{"formula": "W7In", "sg": "P4/mmm", "case": "no spin", "xc": "DFT (r2SCAN)", "density [g/cm^3]": 17.73, "cohesive energy per atom [eV/atom]": 7.00, "density of states at the Fermi level [per eV per atom]": 0.577}
{"formula": "rock-salt CaSe", "case": "under biaxial strain of -1% in the (001) plane", "xc": "r2SCAN+rVV10", "volume [Å^3/atom]": 25.5}
{"formula": "Li4H", "sg": "Pm-3m", "xc": "linear response in PBEsol", "total EPC strength": 0.65}
{"formula": "TlBiS2", "sg": "R-3m", "xc": "r2SCAN+rVV10", "lowest optical phonon frequency [cm⁻¹]": 42, "maximum phonon frequency ω_max at Γ (with NAC) [cm⁻¹]": 246, "frequency of Tl vibrating in phase with its periodic images [cm⁻¹]": 45}
{"formula": "CoIr2Al3", "sg": "P-3m1", "xc": "LAK", "remark": "doubtful: it includes the strain energy of another functional's geometry", "ΔHf [eV/atom]": -0.88}
{"formula": "NaCuCl2", "sg": "R-3m", "xc": "DFT (PBE)", "density [g/cm^3]": 2.32, "ΔE vs. competing phases [meV per atom]": 13, "cohesive energy per atom [eV/atom]": 3.00}
{"formula": "SnSiO4", "sg": "I41/amd", "xc": "PET-OMAD-S (machine-learned potential)", "single-crystal elastic constant C44 [GPa]": 87.09, "polycrystalline Poisson's ratio ν (Hill average)": 0.305, "aggregate compressional wave velocity VP [km s⁻¹]": 7.689, "transverse sound velocity vt of the polycrystalline aggregate [km s⁻¹]": 4.074, "Debye characteristic temperature from elastic data [K]": 615.8}
{"formula": "Sc3AlN4", "sg": "Imm2", "xc": "DFT (PBEsol)", "bulk modulus B [GPa]": 175}
{"formula": "Li2C2", "sg": "Immm", "xc": "DFT (r2SCAN)", "density [g/cm^3]": 1.35, "ΔE vs. competing phases [meV per atom]": 11, "cohesive energy per atom [eV/atom]": 4.67, "experiment": "density = 1.3 g/cm³ (orthorhombic)"}
{"formula": "half-Heusler MgPdSb", "sg": "F-43m", "case": "wavelength: 633, thickness: 10", "xc": "PBE, for the best-conducting or the mean polarisation", "ħω_p of the lowest plasmon (most conductive polarisation or polarisation average) [eV]": 1.90}
{"formula": "face-centered cubic K", "xc": "PET-OMAD-S (machine-learned potential)", "volume [Å^3/atom]": 71.1, "experiment": "K (Im-3m): volume = 75.62 Å³/atom (diffraction)"}
{"formula": "K3OsTa2O9", "sg": "P-3m1", "xc": "DFT (r2SCAN)", "theoretical minimum direct energy gap [eV]": 0.73}
{"formula": "ZrAuIn", "sg": "F-43m", "xc": "hybrid DFT (HSE06)", "theoretical minimum direct energy gap [eV]": 0.88}
{"formula": "NaMnBeGe2", "sg": "P4/nmm", "xc": "DFT (r2SCAN)", "maximum local magnetic moment [μ_B]": 3.74, "magnetization [T]": 0.00, "magnitude of the spin polarization at the Fermi level [%]": 0.0, "energy by which FM order is favored over the best competing order [meV per magnetic atom]": -146}
{"formula": "CuTl2", "sg": "Fm-3m", "xc": "DFT (r2SCAN)", "net spin moment [Bohr magnetons per atom]": 0.00}
{"formula": "rock-salt ZrC", "sg": "Fm-3m", "case": "+2.25% shear strain between [110] and [001]", "xc": "DFT-LDA", "electronic density of states near the Fermi level (within about 0.2 eV) [states/eV per atom]": 0.152, "Fermi-surface average of vF [10⁵ m/s]": 5.423, "E(ε) − E(0) [meV per atom]": 3.193, "shearing stress [GPa]": 3.607}
{"formula": "Bi2MgGeO6", "sg": "R3", "xc": "DFT (r2SCAN)", "net spin moment [Bohr magnetons per atom]": 0.00}
{"formula": "HoTaOsIr", "sg": "F-43m", "xc": "DFT (PBE)", "density [g/cm^3]": 17.05, "ΔE vs. competing phases [meV per atom]": 228, "density of states at the Fermi level [per eV per atom]": 0.84}
{"formula": "RbCrCl3", "sg": "P4/mbm", "case": "u: 3.9, double counting: following, kelvin: 600", "xc": "PBEsol+DMFT at 600 K with U = 3.9 eV, paramagnetic", "charge gap of the paramagnetic DMFT solution [eV]": 0.6, "largest long-lived local moment along one axis in paramagnetic DMFT [μ_B]": 3.9, "largest DMFT instantaneous on-site magnetic moment (z component) [μ_B]": 3.99}
{"formula": "ScTeBr", "sg": "P21/m", "xc": "r2SCAN+D4", "volume [Å^3/atom]": 31.1}
{"formula": "cubic Cs2AgBiCl6", "case": "external pressure of 4 GPa", "xc": "HSE06@PBE", "theoretical min. direct gap [eV]": 3.908}
{"formula": "TaV2Si", "sg": "Cm", "xc": "DFT (r2SCAN)", "volume [Å^3/atom]": 14.2}
{"formula": "rhombohedral Sb", "sg": "R-3m", "xc": "DFT (PBEsol)", "modulus of rigidity (Hill average) [GPa]": 29.27, "Hill-averaged Young's modulus [GPa]": 72.02, "single-crystal elastic constant C11 [GPa]": 100.9, "single-crystal elastic constant C12 [GPa]": 27.59, "single-crystal elastic constant C13 [GPa]": 27.61, "single-crystal elastic constant C33 [GPa]": 52.41, "experiment": "shear modulus = 20 GPa (trigonal), Young's modulus = 77.9 GPa (298 K), C11 = 101.3 GPa (single crystal, 295 K), C12 = 30.9 GPa (single crystal, 298 K), C13 = 27.6 GPa (α-As type), C33 = 42.7 GPa (single crystal, 293 K, ultrasonic)"}
{"formula": "Lu2InC", "sg": "P63/mmc", "xc": "DFT (r2SCAN)", "ΔHf [eV/atom]": -0.59}